Computed values

Compound & Space group & Case & Theory & Mean linear thermal expansion coefficient at 300 K [10⁻⁶/K] & Mean Grüneisen parameter at 300 K & Heat capacity at constant pressure at 300 K [J/(mol K)] & Entropy at 298.15 K [J/(mol K)] & lab value \\
\hline
clausthalite (lead selenide) (PbSe) & - & at 6 GPa & PET-OMAD-S (machine-learned potential) & 12.24 & 1.786 & 49.82 & 95.12 & PbSe (NaCl type, Fm-3m) at ambient pressure: Grüneisen parameter = 1.65; PbSe (clausthalite, Fm-3m) at ambient pressure: standard entropy = 102.5 J/(mol K) (298.15 K); PbSe (cubic, Fm-3m) at ambient pressure: linear thermal expansion coefficient = 19.4 10⁻⁶/K (300 K), heat capacity = 50.2 J/(mol K) (298 K) \\
Li$_{7}$Mg & No. 187 & - & DFT (PBEsol) & 32.80 & 0.851 & 187.44 & 215.84 & - \\
Mg$_{3}$As$_{2}$ (magnesium arsenide) & No. 12 & - & PET-OMAD-S (machine-learned potential) & 17.79 & 1.561 & 118.85 & 160.65 & - \\
barium-I (Ba) & - & - & DFT (PBEsol) & 18.65 & 0.707 & 26.02 & 62.49 & linear thermal expansion coefficient = 18 10⁻⁶/K (350 K), Grüneisen parameter = 0.86 (bcc), heat capacity = 28.07 J/(mol K) (bcc, 298 K), standard entropy = 62 J/(mol K) (298 K) \\
BN (boron nitride) & No. 216 & at 10 GPa & PET-OMAD-S (machine-learned potential) & 1.575 & 0.804 & 16.340 & 6.930 & BN (cubic (zincblende), F-43m) at ambient pressure: heat capacity = 16.28 J/(mol K) (300 K); BN (phase not stated) at ambient pressure: standard entropy = 15 J/(mol K) (298 K); BN (zincblende, F-43m) at ambient pressure: linear thermal expansion coefficient = 3.5 10⁻⁶/K (273 to 673 K) \\
B1 yttrium arsenide (YAs) & - & - & DFT (PBEsol) & 10.14 & 1.514 & 48.34 & 67.38 & - \\
KF (potassium fluoride) & No. 225 & - & DFT (PBEsol) & 32.60 & 1.587 & 49.40 & 66.48 & linear thermal expansion coefficient = 34.8 10⁻⁶/K (300 K), Grüneisen parameter = 1.48 (expansion), heat capacity = 49.113 J/(mol K) (298.15 K, from polynomial fit to data), standard entropy = 66.57 J/(mol K) (298 K) \\
rock-salt zirconium carbide (ZrC) & - & - & PET-OMAD-S (machine-learned potential) & 4.437 & 1.230 & 38.24 & 34.46 & linear thermal expansion coefficient = 6.74 10⁻⁶/K (NaCl type, ceramic, 293 to 1273 K), heat capacity = 9.13 cal/(mol K) (298.15 K), standard entropy = 33.32 J/(mol K) (298 K) \\
Mg4Rh3Au & Im-3m & - & DFT (PBEsol) & 12.56 & 1.819 & 188.16 & 243.44 & - \\
Au (gold) & - & - & DFT (PBEsol) & 14.67 & 3.193 & 25.74 & 48.15 & linear thermal expansion coefficient = 14.4 10⁻⁶/K (273 to 373 K), Grüneisen parameter = 3.1 (close-packed), heat capacity = 25.4 J/(mol K) (298.15 K, evaluated compilation), standard entropy = 47.39 J/(mol K) (298 K) \\
NaCl-type barium oxide (BaO) & - & - & DFT (PBEsol) & 15.11 & 1.875 & 48.32 & 73.70 & linear thermal expansion coefficient = 17.8 10⁻⁶/K (cubic), Grüneisen parameter = 1.555 (rock salt, 280 K), heat capacity = 47.45 J/(mol K) (298 K), standard entropy = 72.1 J/(mol K) (298.15 K, evaluated compilation) \\
BaAlGeH & No. 156 & - & PET-OMAD-S (machine-learned potential) & 15.20 & 1.327 & 77.56 & 111.48 & - \\
NaCl-type yttrium monosulfide (YS) & - & - & DFT (LDA) & 10.01 & 1.742 & 46.64 & 58.14 & - \\
ordered Sc$_{0.5}$Al$_{0.5}$N & No. 12 & - & PET-OMAD-S (machine-learned potential) & 6.325 & 1.346 & 35.22 & 26.94 & - \\
CsCl-type MgRh & Pm-3m & - & DFT (PBEsol) & 11.88 & 1.746 & 47.16 & 59.76 & - \\
Pb4TeSe3 & Pm-3m & - & DFT (PBEsol) & 24.52 & 2.764 & 208.88 & 423.68 & - \\